DFT results

When hexagonal CaInSn in P6_3/mmc is calculated with HSE, the atomic volume is 27.0 A^3/atom.

When HfSnS2Se2 in Cm (-3% uniaxial strain along [001]) is calculated with r²SCAN+D3(BJ), the atomic volume is 24.2 A^3/atom.

When ZnMoO4 in I41/a (at 12 GPa) is calculated with TM, the atomic volume is 10.0 A^3/atom. In experiments on ZnMoO4 (P-1) at ambient pressure, the volume is 14.27 Å³/atom (diffraction).

When monoclinic Zn3WO6 in C2/c is calculated with r²SCAN, the atomic volume is 11.3 A^3/atom.